Compound  Space group  Case  Functional  Remark  Result  observed
monoclinic Tl3YPu2Se6  C2/m  -  r2SCAN+rVV10  -  mean atomic volume 29.4 Å3/atom  -
rhombohedral NiFe  R-3m  -  DFT-r2SCAN  -  net magnetic moment μ 1.75 Bohr magnetons per atom  Fe0.5Ni0.5 (alloy, Fm-3m): saturation moment per atom = 1.65 μB (magnetisation)
Ir2AgZn5  I4/mmm  +0.5% uniaxial strain along [100]  MS0  -  N(E) within ~0.2 eV of E_F 0.385 states/eV per atom  -
tetragonal Ca2Pd3ZnGa4  P-4m2  -  DFT-r2SCAN  metallic, and in good metals electrons carry most of the heat  Pugh ratio (K/G) 5.05; v_l 4.10 km/s; shear sound velocity 1.62 km/s; average acoustic velocity 1.84 km/s; θ_D 205 K; lower limit of lattice thermal conductivity 0.58 W/(m·K)  -
triclinic Cs7SrHg4Ge4Te16  P1  -  HSEsol  -  calculated band-gap energy 0.00 eV  -
tetragonal Pt4CuZn  P4/mmm  -  DFT-r2SCAN  -  ε_2 at 0.5 eV excluding the intraband (Drude) term 50; ε_2 at 0.75 eV excluding the intraband (Drude) term 45; ε_2 at 1 eV excluding the intraband (Drude) term 35; ε_2 at 1.25 eV excluding the intraband (Drude) term 32; ε_2 at 1.5 eV excluding the intraband (Drude) term 26; ε_2 at 2 eV excluding the intraband (Drude) term 19  -
monoclinic hexaindium heptasulfide  P21/m  point defect H_i, optimal growth conditions for forming the defect  r2SCAN with HSE06 band edges  further charges may be stable  formation energy ΔE_f with the Fermi level at the center of the bandgap 1.36 eV  -
tetragonal Sc2PtIn  P4/mmm  -  DFT-r2SCAN  -  B_0 91 GPa  -
trigonal KMgIrCl6  P-31c  for T = 300 K  r2SCAN+rVV10  -  lattice thermal conductivity along the a axis 1.5 W/(m·K); κ_lat (b axis) 1.5 W/(m·K); lattice part of the thermal conductivity along c 0.57 W/(m·K)  -
tetragonal Mo5Si3  I4/mcm  dilute Pt solute  DFT-r2SCAN  it replaces Si  ΔH_sol at saturation 0.79 eV; ΔV 4.3 Å³ per solute atom  -
monoclinic In3Ga3Sb2As2P2  Cm  -  DFT (LDA)  doubtful: it includes the strain energy of another functional's geometry  excess enthalpy over a mechanical mixture of Cm In3Ga3Sb2P4 and Cm In3Ga3Sb2As4 -2.015 meV/atom  -
MgAm6WO12  R-3  -  r2SCAN+U  -  E_form -3.05 eV atom⁻¹  -